According to r²SCAN, TiCoNiRh in Pmmm has a magnetic moment at the Ti site of -0.37 Bohr magnetons, a magnetic moment at the Co site of 1.70 Bohr magnetons, a magnetic moment at the Ni site of 0.28 Bohr magnetons and a magnetic moment at the Rh site of 0.32 Bohr magnetons. According to WC, RuS2 in P42/mnm has a volume per atom of 17.2 Å³ per atom. When RuS2 (Pa-3) is measured, the volume is 14.72 Å³/atom (diffraction). According to the study of doping limits (r²SCAN, against HSE06's band edges), CuMg₂InSe₄ in I4̄2m has a p-type pinning energy relative to the VBM of 0.66 eV, an n-type doping limit below the CBM of 0.20 eV and a doping limit (lesser of n-type and p-type) of 0.20 eV. According to r²SCAN, CaSiN2 in Pna21 has a ratio of bulk to shear moduli (K/G) of 2.00, a longitudinal acoustic velocity of 8.59 km/s, a transverse sound velocity of 4.70 km/s, an average acoustic velocity of 5.24 km/s, a T_Debye of 675 K and a theoretical minimum κ_L of 1.9 W/m·K. According to r²SCAN+U+rVV10, CuBr₂·4H₂O in P2₁/c has a Br 4p electron count per atom (filled states) of 5.6 and a DOS-weighted average of E − E_VBM over occupied Br 4p states of -1.16 eV. At the r²SCAN+rVV10 level, ordered CdTe₀.₂S₀.₈ in I4̄m2 (T = 300 K) shows a cubic anharmonic force as a percentage of the harmonic force at classical thermal displacements of 24, a percent 4-phonon contribution to τ⁻¹ of heat-carrying phonons of 28 and a percentage contribution of tunneling to thermal conductivity of 3. At the r²SCAN level, ScInS₂ in R3m (remark: signs depend on the cell's orientation) shows a piezoelectric modulus e15 of 0.64 C/m2, a piezoelectric modulus e22 of -0.41 C/m2, a piezoelectric modulus e31 of 1.95 C/m2 and a piezoelectric modulus e33 of 4.18 C/m2. According to r²SCAN, Cr2Ni5Ru in Immm has a mean Cr Bader volume of 10.3 Å^3, a mean Ni Bader volume of 11.5 Å^3 and a mean Ru Bader volume of 14.8 Å^3. According to r²SCAN, Mg₂Ag₃Sn₂ in Immm has an ε′(633 nm) of -7.7 and an Im(ε) at 633 nm of 14. At the r²SCAN+rVV10 level, Ba₂ZnS₃ in Pnma (T = 300 K) shows a cubic anharmonic force as a percentage of the harmonic force at classical thermal displacements of 20, a percent 4-phonon contribution to τ⁻¹ of heat-carrying phonons of 5 and a percentage contribution of tunneling to thermal conductivity of 8. According to r²SCAN+U+rVV10, KTlCoCl₄ in P2₁/m has an antiferromagnetic transition temperature of 1.1 K, a mean-field transition temperature T_MF of 3.6 K and a paramagnetic Curie temperature θ_p of -4.8 K. According to HSE12s, MnFe₂Ni in I4/mmm (+1% equibiaxial strain in (001)) has a maximum atom-resolved spin moment of 4.133 Bohr magnetons. At the r²SCAN level, Sc₃CoGa₃ in C2/m shows a shear modulus G of 51 GPa. At the GGA-PBEsol level, rutile PbO₂ (ε_biax = +2.4% in the (100) plane, all other strains zero) shows a frequency of the lowest Γ-point optical mode (negative values denote imaginary frequencies) of 72.14 1/cm. According to r²SCAN, NaAg₂InF₆ in P2₁/c has an effective mass of holes in the b direction of 9.5 m_e and a hole effective mass along a of 12 m_e. According to HSE, NaIrH2Cl8 in C2/m has a calculated minimum vertical gap between the valence and conduction bands of 1.29 eV. According to r²SCAN+rVV10, PrSmS₃ in R3̄ has a bulk modulus of 69 GPa. At the r²SCAN level, the 121Sb Mössbauer parameters of Hf₄MnSb₂ in I4/mcm shows a Sb isomer shift relative to InSb of 1.32 mm/s, an antimony nuclear quadrupole coupling e²Qq of -4.89 mm/s, a zz component of the Sb electric-field-gradient tensor in its principal axis system of 11.1 ×10²¹ V/m² and a η of the EFG at Sb of 0.23. According to r²SCAN, SrHg₂ in P6/mmm has an ε′(633 nm) of -9.3 and an Im(ε) at 633 nm of 14. At the r²SCAN level, a nitrogen–boron divacancy (VN–VB) in c-BN (remark: v_N can rearrange into a lower defect) shows an E_bind (isolated defects minus complex) for V_B⁰ + V_N²⁺ -> (V_B–V_N)²⁺ of 2.88 eV, an E_bind (isolated defects minus complex) for V_B⁰ + V_N⁺ -> (V_B–V_N)⁺ of 2.35 eV, an E_bind (isolated defects minus complex) for V_B⁻ + V_N⁺ -> (V_B–V_N)⁰ of 2.69 eV and an E_bind (isolated defects minus complex) for V_B²⁻ + V_N⁺ -> (V_B–V_N)⁻ of 3.37 eV. According to r²SCAN, Mg₃AuZn₂ in Cmmm has a gold 5d density of states at the Fermi energy per eV per gold atom of 0.043 and a zinc 3d density of states at the Fermi energy per eV per zinc atom of 0.004. According to OFR2, ordered Sn₀.₆Ge₀.₁Si₀.₃ in R3m (remark: doubtful: it includes the strain energy of another functional's geometry) has a heat of formation of 0.15 eV per atom. According to r²SCAN+SOC, negative charge carriers (e⁻) in Ba₃Hf₂O₅S₂ in I4/mmm has a peak τ-scaled power factor σS²/τ at room temperature of 8.5 ×10¹⁰ W/(m K² s), a peak τ-scaled power factor σS²/τ at 600 K of 20 ×10¹⁰ W/(m K² s) and a peak τ-scaled power factor σS²/τ at 900 K of 40 ×10¹⁰ W/(m K² s). At the r²SCAN level, Ca₃IrO₆ in R3̄ shows a cohesion energy calculated with SO coupling of 5.34 eV per atom.